Compound  Symmetry  expt.  Theory  Lattice constant a [Å]  Unit-cell parameter c [Å]
tetradymite-type Sb2Te2Se  R-3m  a = 4.188, c = 29.937 Å (302 K, diffraction)  r2SCAN  4.220  31.446